First-principles data

| Compound | Symmetry | System | experiment | Theory | Remark | Result |
|---|---|---|---|---|---|---|
| Y<sub>4</sub>RhIn<sub>12</sub> | Im-3m, No. 229 | - | - | DFT-r2SCAN | - | enthalpy of formation -0.54 eV/atom |
| NpBr3F | Ima2 | - | - | r²SCAN+rVV10 shifted to the HSE06 gap | - | refractive index along the a axis at 589 nm 2.25; refractive index n<sub>b</sub> at 589 nm 2.09; n<sub>c</sub>(589 nm) 2.13 |
| MnNi<sub>2</sub>Pt<sub>8</sub> | C2/m, No. 12 | - | - | DFT-r2SCAN | - | d ln μ/d ln V of the magnetic moment μ 0.77; K 229 GPa |
| Zn<sub>2</sub>SeS | P-4m2, No. 115 | at 300 K | - | DFT-r2SCAN | - | phonon frequency below which 50% of the heat is carried 42 1/cm; phonon frequency below which 90% of the heat is carried 87 1/cm |
| ThPb3 | Pm-3m | - | - | DFT-r2SCAN | - | elastic stiffness constant C<sub>11</sub> 72.2 GPa; elastic stiffness constant C<sub>12</sub> 59.8 GPa; elastic stiffness constant C<sub>44</sub> 25.6 GPa |
| Cs2SiSe4 | C2/m | - | - | r²SCAN+rVV10 | - | maximum phonon wavenumber 518 1/cm; ω<sub>LO</sub>,max at Γ 518 1/cm; centroid of the phonon DOS 142 1/cm; first-moment Debye temperature 273 K; largest gap in the vibrational density of states (VDOS) 113 1/cm; zero-point energy 26.4 meV/atom |
| Na2Pu2TiSe6 | C2/m | - | - | r²SCAN+rVV10 | - | enthalpy of formation -1.58 eV/atom |
| InGaN<sub>2</sub> | R-3m, No. 166 | at 1.5 GPa | - | DFT-PBEsol | without LO-TO splitting | highest optical phonon frequency at Γ 568 1/cm |
| Nb2Ru5Ir | Amm2 | - | - | DFT-HSE06 | - | density of states N(E) averaged over approximately E<sub>F</sub> ± 0.2 eV 0.825 states/eV per atom |
| Ba<sub>2</sub>SrV<sub>2</sub>O<sub>8</sub> | R3m, No. 160 | - | - | DFT-r2SCAN | - | energy above hull (E<sub>hull</sub>) 9 meV/atom; cohesion energy 6.05 eV/atom; mass density 4.96 g/cm³ |
| amorphous Fe71B23Ge6 | - | - | - | DFT-r2SCAN | a learned potential made the glass | harmonic c<sub>V</sub> at 500 K 0.501 J/g·K; harmonic c<sub>V</sub> at 600 K 0.511 J/g·K |
| Ga4AlP2Sb3 | R3m | - | - | rMS-RPBEl | - | calculated E<sub>gap</sub> (HOMO-LUMO) 0.000 eV |
| R-3m PdCoO2(0001) on Fm-3m CaF2(111) | - | - | - | r²SCAN+rVV10 | - | minimum interfacial distance 2.17 Å; interface dipole 1.02 eV |
| HfZr2Ge2 | P3m1 | - | - | MACE-MPA-0 (machine-learned potential) | - | enthalpy of formation -0.25 eV/atom |
| h-FeScO<sub>3</sub> | - | - | FeScO3 (R3c): ordered moment 3.71 μB (for Fe, roughly, at 5 K) | r²SCAN+U | - | highest magnetic moment on any atom 3.85 μ_B; volume magnetization μ<sub>0M</sub> 0.00 T; E(lowest non-FM order) − E(FM) -179 meV per magnetic atom |
| Gd<sub>5</sub>Bi<sub>3</sub> | P6<sub>3</sub>/mcm, No. 193 | - | - | r²SCAN+rVV10 | - | partial DOS of Gd 5d states at E<sub>F</sub> per eV and Gd atom 0.49; partial DOS of Gd 4f states at E<sub>F</sub> per eV and Gd atom 0.021; partial DOS of Bi 6s states at E<sub>F</sub> per eV and Bi atom 0.005; partial DOS of Bi 6p states at E<sub>F</sub> per eV and Bi atom 0.067 |
| CuNiInF<sub>6</sub> | P-31c, No. 163 | - | - | r²SCAN+U | - | ω<sub>p</sub> 0.75 eV; RMS Fermi velocity 1.50 ×10⁵ m/s; ρλ 258 ×10⁻¹⁶ Ω m²; ħω_p,min 0.73 eV; largest intraband plasma frequency 0.76 eV; ρλ along the most favorable axis 244 ×10⁻¹⁶ Ω m² |
| Ba<sub>4</sub>PTe<sub>2</sub>I | I4/mmm, No. 139 | - | - | DFT-r2SCAN | - | lowest optical phonon frequency at Γ (imaginary shown as negative) 37.35 1/cm |
| β-CsBiS<sub>2</sub> | P2<sub>1</sub>/c, No. 14 | - | - | r²SCAN+rVV10 | - | enthalpy of formation -0.90 eV/atom |
| wolframite-type nickel(II) molybdate | - | - | band gap 1.7 eV (polycrystal, 295 K, optical reflectance edge) | PBEsol+DMFT | - | calculated bandgap 2.68 eV |
| zirconium(IV) iodide (ZrI<sub>4</sub>) | C2/c, No. 15 | - | - | r²SCAN and r²SCAN+rVV10 | - | clamped-ion dielectric permittivity ε(∞) 5.02; vibrational part of the static dielectric constant 2.48; refr. index 2.24; birefringence Δn 0.135; electronic zero-frequency reflectivity R(0) 0.147; optical polarizability 27.8 Å³ per formula unit |
| Y<sub>2</sub>MgRhO<sub>6</sub> | P2<sub>1</sub>/c, No. 14 | - | - | DFT-r2SCAN | - | Pugh ratio (K/G) 2.15; longitudinal wave velocity 7.03 km/s; v<sub>t</sub> 3.77 km/s; average elastic wave velocity v<sub>m</sub> 4.21 km/s; Debye characteristic temperature 558 K; κ<sub>min</sub> 1.6 W/m·K |
| Ba<sub>4</sub>Ag | Pm-3m, No. 221 | - | - | DFT-r2SCAN | - | mean atomic volume 59.2 Å³ per atom |
| Mg<sub>2</sub>Ti<sub>2</sub>Ir<sub>3</sub> | R-3m, No. 166 | - | - | DFT-r2SCAN | - | unscreened free-carrier plasma energy ħω_p 3.76 eV; minimum Drude plasma frequency over polarization directions 2.87 eV; lowest volume plasmon energy E<sub>p</sub> 14.15 eV; α<sub>s</sub> (opaque sample) 45 %; visible light transmittance of a 10 nm film 27 %; width of the photon-energy range with hyperbolic dispersion 0.00 eV |